| formula | symmetry | system | theory | remark | result | experiment |
|---|---|---|---|---|---|---|
| LiVPtHg | F-43m | - | r2SCAN+rVV10 | - | average volume per atom 15.0 Å³ per atom | - |
| monoclinic Na2SrV3O9 | P2_1/c | - | r2SCAN+U | - | net magnetization 0.00 μ_B/atom | - |
| hexagonal LiY3SiS7 | P6_3 | - | DFT-r2SCAN | - | electron effective mass in the ab plane 1.0 m_e; c-axis electron effective mass 0.74 m_e | - |
| orthorhombic CsTbZnSe3 | Cmcm | at a temperature of 300 K | r2SCAN+rVV10 | - | lattice heat conductivity 1.5 W/m-K; lattice thermal conductivity κ_l in the absence of isotopic disorder 1.5 W/m-K; κ_lat (grain size 100 nm) 1.2 W/m-K; phonon thermal diffusivity D_ph 1.1 mm²/s; volumetric heat capacity at constant volume 1.35 MJ/(m³ K); heat-capacity-weighted anharmonic phonon linewidth as a percentage of frequency 1.9 | - |
| cubic MgO2 | Pa-3 | In substitutional on Mg, 12.5% In-doped | DFT-r2SCAN | - | calculated largest eigenvalue gap in the neighborhood of the Fermi level 3.513 eV; calculated energy separation between the highest filled and lowest empty states 0.000 eV | MgO2 (Pa-3): optical gap 4.41 eV (nanostructure, UV-Vis absorption) |
| Ba4PdGa4 | P42/nmc | - | DFT-r2SCAN | - | energy above the hull (EAH) 50 meV atom⁻¹; E_coh 3.13 eV atom⁻¹; crystallographic density D_x 5.33 g/cm³ | - |
| Im-3m Li(110)/R-3m LiPb(01-12) stack | - | - | r2SCAN+rVV10 | - | interfacial work of separation 1.31 J m⁻²; shortest film–substrate distance 2.86 Å; junction contact potential -0.585 eV | - |
| Mg4Ag5In | P4/mmm | (001) surface | DFT-r2SCAN | on the In side of (001), nearest to In | dissociative adsorption barrier of gas-phase H2 (r2SCAN) 0.802 eV; r2SCAN dissociative adsorption energy of H2 (adjacent fragments) 0.38 eV; r²SCAN transition state energy for dissociative chemisorption of H2 0.80 eV | - |
| triclinic Ca3AgC | P-1 | - | DFT-r2SCAN | - | 4d-projected electron count per Ag site in the occupied bands 9.9; occupied Ag 4d band centre relative to E_F -5.10 eV; 2p-projected electron count per C site in the occupied bands 3.5; occupied C 2p band centre relative to E_F -4.65 eV | - |
| orthorhombic LiU3O8 | Amm2 | at a temperature of 600 K | r2SCAN+U | - | lattice heat conductivity 3.1 W/m-K; lattice thermal conductivity κ_l in the absence of isotopic disorder 3.1 W/m-K; κ_lat (grain size 100 nm) 2.6 W/m-K; phonon thermal diffusivity D_ph 1.1 mm²/s; volumetric heat capacity at constant volume 2.73 MJ/(m³ K); heat-capacity-weighted anharmonic phonon linewidth as a percentage of frequency 7.6 | - |
| amorphous Si18.6Al7.8La6.3Sr4.5O62.8 | - | - | r2SCAN+rVV10 | a learned potential made the glass | mean Born effective charge of aluminum 2.73 e; mean Born effective charge of lanthanum 3.87 e; mean Born effective charge of oxygen -1.83 e; mean Born effective charge of silicon 3.18 e; mean Born effective charge of strontium 2.47 e | - |
| anti-rutile Ti2N | - | - | DFT-r2SCAN | - | negative of the reaction energy with solid Cu 0.02 eV per Cu atom; first-step copper uptake by weight of starting material 185.3 % | - |
| hexagonal Sr3Ta6Si4O26 | P-62m | Ta-on-Si antisite | r2SCAN with HSE06 band edges | further charges may be stable | zero-phonon line energy E_ZPL for capture of a hole by the defect with charge 0 4.50 eV; lattice reorganization energy λ (h⁺ capture, initial q = 0) 1.77 eV; average vibrational quantum for hole capture by a center of charge 0 61 meV; S (Huang–Rhys, lower bound) for h⁺ capture at q = 0 29.0; ΔE_b (classical, nonradiative hole capture, q = 0) 1.06 eV; luminescence band maximum for radiative capture of a hole by the defect with charge 0 2.73 eV | - |
| rhombohedral TlLuTe2 | R-3m | - | r2SCAN+rVV10 and r2SCAN | - | Fröhlich polaron constant α of conduction electrons 1.38; conduction-band polaron binding energy 22 meV; electron effective mass including polaronic renormalisation 0.61 m_e; dimensionless Fröhlich hole–phonon coupling constant 0.847; hole polaron binding energy 13 meV; polaronic hole mass 0.23 m_e | - |
| tetragonal Mg2NbIr5B2 | P4/mbm | - | DFT-r2SCAN | - | L* 75; CIELAB red-green coordinate a* 2; b* 1; C* (CIELAB color) 2 | - |
| triclinic MgP2H10O10 | P-1 | - | r2SCAN+D3(BJ) | - | cell parameter a 5.079 Å; lattice constant b 6.533 Å; lattice parameter c 7.043 Å | - |
| tetragonal Ba4Bi2O | I4mm | - | r2SCAN + SOC | The undoped crystal's own electrons and holes change the coefficient by 10 μV/K or more up to 10¹⁸ per cm³ at 600 K and up to 10¹⁹ at 900 K, and the second set's often at heavier doping and lower temperature too. Those values hang on the gap, and on giving electrons and holes the same relaxation time. r2SCAN usually makes a gap too narrow. HSE06 gives these bands a gap of 0.49 eV | Seebeck coefficient α at 300 K without doping 78 μV/K; Seebeck coefficient α at 600 K without doping 50 μV/K; Seebeck coefficient α at 900 K without doping 33 μV/K | - |
| CaGe on GaAs(001) | - | - | DFT-r2SCAN | - | energy per unit interface area -0.36 J m⁻² | - |
| W3MoTe6Se2 | P-6m2 | - | r2SCAN+rVV10 | - | phonon contribution to the Helmholtz free energy (T = 50 K) 29 meV atom⁻¹; phonon contribution to the Helmholtz free energy (T = 100 K) 24 meV atom⁻¹; phonon contribution to the Helmholtz free energy (T = 200 K) 4 meV atom⁻¹; phonon contribution to the Helmholtz free energy (T = 298 K) -27 meV atom⁻¹; phonon contribution to the Helmholtz free energy (T = 600 K) -167 meV atom⁻¹; phonon contribution to the Helmholtz free energy (T = 1000 K) -411 meV atom⁻¹ | - |
| Ag4OF2 | I4/mmm | - | DFT-r2SCAN | - | DOS(E_F) 0.097 per eV per atom | - |
| orthorhombic Nb4Pd | Fmmm | - | DFT-HSE06 | - | calculated band gap 0.00 eV | - |
| tetragonal NiCu3Be4 | I4/mmm | (116) face, non-spin-polarized | DFT-r2SCAN | - | WF 4.82 eV | - |
| IrF4 | Fdd2 | at 2.5 GPa | DFT-HSE06 | - | calculated band gap 1.73 eV | - |
| tetragonal Y5Sb4Se | I4/m | - | DFT-r2SCAN | - | rigidity modulus 43 GPa; Young modulus 106 GPa | - |
| Nb6NiRh | Pm-3 | - | DFT-r2SCAN | - | 11 component of the elastic stiffness tensor in Voigt notation 377 GPa; 12 component of the elastic stiffness tensor in Voigt notation 116 GPa; 44 component of the elastic stiffness tensor in Voigt notation 65.7 GPa | - |
| hexagonal MnNiGa | P6_3/mmc | - | DFT-r2SCAN | - | spin-spiral stabilization energy relative to the most stable collinear configuration 0.0 meV per magnetic atom; twist rate of the spin spiral 0 ° per nm; spin-spiral turn angle between the closest neighbors that turn, measured from collinear alignment 0.00 deg; share of the cost of twisting the spins removed by exchange frustration 35 % | - |
| orthorhombic InI | Cmcm | - | r2SCAN+rVV10 | - | 1D u_rms(In) at 298 K 0.204 Å; 1D u_rms(I) at 298 K 0.155 Å | - |
| monoclinic NaInAs | C2/m | - | MS0 | doubtful: it includes the strain energy of another functional's geometry | formation energy -0.40 eV atom⁻¹ | - |
| rhombohedral ordered Sn0.4Ge0.3Si0.3 | R3m | - | PET-OMAD-S (machine-learned potential) | - | formation energy 0.12 eV atom⁻¹ | - |
| orthorhombic Cu2IrAg | Pmmm | - | MACE-MPA-0 (machine-learned potential) | - | formation energy 0.19 eV atom⁻¹ | - |
| tetragonal BaPd2Sb2 | I4/mmm | - | r2SCAN+rVV10 | - | DOS(E_F) 0.39 per eV per atom | - |
| rhodochrosite (MnCO3) | R-3c | (01-12) surface, ending in half a plane of CO over O | r2SCAN+U | - | surface energy γ 0.78 J m⁻² | - |